- β-Li₃VO₄: r²SCAN elastic constant (C11) 125 GPa, elastic constant (C12) 52.7 GPa, elastic constant (C13) 45.1 GPa, elastic constant (C22) 122 GPa, elastic constant (C23) 43.6 GPa, elastic constant (C33) 103 GPa
- AsP3 (Cm), sheet, 2 layers: rVV10 cleavage energy 0.37 J/m²
- Ra₂ZnPuO₆ (#225): r²SCAN nearest neighbours (Pu–O) 2.08 Å, nearest neighbours (Zn–O) 2.15 Å, nearest neighbours (Ra–O) 2.99 Å
- Y₅IrRhIn₄ (#55), random substitutional alloy: r²SCAN mixing energy -0.9 meV/atom, interaction parameter -0.020 eV per shared site, density 7.51 g/cm³, volume above Vegard's law 0.0 %
- Ba₄BiSbO (#107): r²SCAN+rVV10 and r²SCAN electron Frohlich coupling 0.962, electron polaron binding 20 meV, electron polaron mass 0.27 m_e, hole Frohlich coupling 1.19, hole polaron binding 24 meV, hole polaron mass 0.43 m_e
- Rb₂TbHoO₄ (#10): r²SCAN shifted to the HSE06 gap refractive index at long wavelengths 1.83, electronic permittivity 3.36, refractive index at 589 nm 1.86, birefringence at long wavelengths 0.064, birefringence at 589 nm 0.068, Abbe number 41
- CrF₃·3H₂O (#160): r²SCAN+U+rVV10 effective density of valence states at 300 K 9.4e+20 per cm³, distance to the next valence band of its spin 0.19 eV, distance to the valence top of the other spin 1.63 eV
- Ca₂BiZnO₅ (#36): r²SCAN electron mass (along c) 1.1 m_e, electron mass (along a) 1.2 m_e, electron mass (along b) 3.7 m_e
- W₃MoS₃Se₅ (#156), (0001)-plane biaxial strain: -2%: GFN1-xTB (tight binding) (remark: doubtful: it relaxed to a cell whose proportions differ from the given one's by over 8%) volume 17.6 Å³ per atom
- CuNbO₃ (#12): DD-RSH-CAM calculated smallest direct gap 3.111 eV [measured: smallest direct gap = 2.09 eV (powder, diffuse reflectance)]
- K₂Al₂Sb₂O₇ (#164), 300 K: r²SCAN isochoric heat capacity 1.84 MJ/(m³ K)
- CaZn₃Al₂ (#191): r²SCAN nearest neighbours (Zn–Al) 2.60 Å, nearest neighbours (Ca–Al) 3.15 Å
- RbH₂Cl₃ (#15): r²SCAN highest phonon frequency 2055 cm-1, highest longitudinal phonon frequency at gamma 2055 cm-1, mean phonon frequency 418 cm-1, Debye temperature of the mean phonon frequency 802 K, widest phonon gap 957 cm-1, zero point energy 77.7 meV/atom
- Ba₂MnCmO₆ (#225): r²SCAN+U energy of formation -2.81 eV per atom
- PtN₂S₂ (#12), hole transport: r²SCAN + SOC highest power factor over relaxation time (300 K) 31 ×10¹⁰ W/(m K² s), highest power factor over relaxation time (600 K) 47 ×10¹⁰ W/(m K² s), highest power factor over relaxation time (900 K) 62 ×10¹⁰ W/(m K² s)
- Mn₂₃FeO₃₂ (#2): r²SCAN+U shear modulus 51 GPa, Young's modulus 136 GPa
- AgCu2PSe4 (I-42m), at 300 K: r²SCAN lattice thermal conductivity 0.65 W/(m K), isotopically pure lattice thermal conductivity 0.65 W/(m K), lattice thermal conductivity in 100 nm grains 0.59 W/(m K), lattice thermal diffusivity 0.36 mm²/s, isochoric heat capacity 1.79 MJ/(m³ K), heat capacity weighted anharmonic linewidth percent of frequency 6.9
- GaAl₇P₇As (#8), neutral P vacancy defect (site 7 of 7), supercell size: 32 atoms: vdW-DF3-opt1 calculated widest gap near the Fermi level 0.403 eV, calculated gap between filled and empty levels 0.000 eV
- ZnCdSSe (#8): HSE calculated band gap 2.12 eV [measured: Cd0.5Zn0.5S0.5Se0.5 (wurtzite, P63mc): band gap = 2.43 eV (film, 300 K, optical transmission)]
- Cu₂SiS₃ (#36), Si 2p3/2 core level: HSE binding energy from the valence band top 100.96 eV
- C3H5N13O2 (C2/c): r²SCAN+rVV10 electron density of states mass 6.9 m_e, effective density of conduction states at 300 K 4.5e+20 per cm³, distance to the next conduction band 0.00 eV, hole mass 2.4 m_e, hole density of states mass 2.7 m_e, effective density of valence states at 300 K 1.1e+20 per cm³
- Na2GeTeS4 (I-4): r²SCAN mean Bader basin volume (Na) 9.7 Å³, mean Bader basin volume (Ge) 12.9 Å³, mean Bader basin volume (Te) 32.0 Å³, mean Bader basin volume (S) 30.8 Å³
- Cu2O (P21/m): r²SCAN + SOC (remark: The undoped crystal's own electrons and holes change the coefficient by 10 μV/K or more up to 10²⁰ per cm³ at 300 K, up to 10²⁰ at 600 K and up to 10²¹ at 900 K, and the second set's often at heavier doping and lower temperature too. Those values, of which some even have their sign reversed, hang on the overlap, and on giving electrons and holes the same relaxation time. r2SCAN can close a real gap. HSE06 gives these bands a gap of 0.35 eV) undoped conductivity over relaxation time (300 K) 12 ×10¹⁸ per Ω m s, undoped conductivity over relaxation time (600 K) 13 ×10¹⁸ per Ω m s, undoped conductivity over relaxation time (900 K) 15 ×10¹⁸ per Ω m s
- Zr2Rh3Sn2 (R3m): r²SCAN mean Bader basin volume (Zr) 14.0 Å³, mean Bader basin volume (Rh) 20.3 Å³, mean Bader basin volume (Sn) 20.9 Å³